Calculated properties

Crystal  Symmetry  System  Theory  Remark  Result  experiment
P63/mmc Sr(0001) on R3m ZrCl2(0001)  -  -  r²SCAN+rVV10  this method failed a lab check: work of separation  ideal work of separation (W_sep) 0.39 J/m^2  -
O14V2W3  #59  -  G0W0 from r²SCAN  -  computed G0W0 band gap 2.16 eV  -
B4MoPu  #55  -  r²SCAN  -  Pu spin moment magnitude (with SOC) 4.08 μB; Mo spin moment magnitude (with SOC) 0.15 μB  -
brackebuschite (HMnO9Pb2V2)  -  -  r²SCAN+U  -  manganese site moment 3.33 μB  -
Zr3Zn2Al  P4/mmm  -  r²SCAN  -  elastic stiffness C11 128 GPa; elastic stiffness C12 89.9 GPa; elastic stiffness C13 104 GPa; elastic stiffness C33 128 GPa; elastic stiffness C44 85.0 GPa; elastic stiffness C66 53.8 GPa  -
AlHo2Si2  #71  -  r²SCAN  -  ⟨V_Bader⟩(Ho) 17.0 Å3; ⟨V_Bader⟩(Al) 14.6 Å3; ⟨V_Bader⟩(Si) 25.4 Å3  -
F5KW  #15  -  r²SCAN+U  -  occupation n_3p per K atom 6.0; DOS-weighted average of E − E_VBM over occupied K 3p states -12.00 eV; occupation n_5d per W atom 3.3; DOS-weighted average of E − E_VBM over occupied W 5d states -3.87 eV; occupation n_2p per F atom 5.6; DOS-weighted average of E − E_VBM over occupied F 2p states -4.83 eV  -
AuLiMgSn  #216  -  r²SCAN  -  volume 18.2 Å3/atom  volume 16.89 Å³/atom (diffraction)
BiKMn  #129  at 300 K  r²SCAN+rVV10  -  median velocity of phonons carrying heat along the worst-conducting direction 1.1 km/s; median lifetime of the phonons responsible for heat conduction along the hardest heat-flow direction 62 ps  -
FNO2  #36  -  r²SCAN+rVV10  -  ρ 2.09 g/cc; ΔE vs. competing phases -136 meV per atom; cohesive energy 3.35 eV atom⁻¹  FNO2 (solid): density 1.92 g/cm³
BaF5V  #15  -  r²SCAN+U  -  magnitude of the V quadrupole coupling constant 7.06 MHz; maximum vanadium nuclear quadrupole resonance (NQR) frequency 1.36 MHz  -
alpha-NbO5P  -  mobile holes (h⁺)  HSE06+SOC  -  S (900 K, doping 1e+18 cm⁻³) 857 uV/K; S (900 K, doping 1e+19 cm⁻³) 659 uV/K; S (900 K, doping 1e+20 cm⁻³) 460 uV/K; S (900 K, doping 1e+21 cm⁻³) 263 uV/K  -
ordered In0.2Al0.8P  #8  -  PBEsol+D3(BJ)  -  volume 20.8 Å3/atom  -
ordered GaSe0.5S0.5  #186  -  HSEsol  -  computed Eg^dir 2.42 eV; computed band gap including spin-orbit coupling 2.27 eV; ρ 4.39 g/cc; ΔE vs. competing phases 11 meV per atom  -
Mo2Co3Si  P63/mmc  (10-12) surface  r²SCAN  -  surface formation energy 2.81 J/m^2  -
C15 Pd2Sr  -  -  r²SCAN  -  ratio of absorption cross-section to particle volume for a small sphere suspended in water at wavelengths of 400 to 700 nm 20 μm²/μm³; ratio of absorption cross-section to particle volume for a small sphere suspended in water at wavelengths of 700 to 1350 nm 4.6 μm²/μm³  -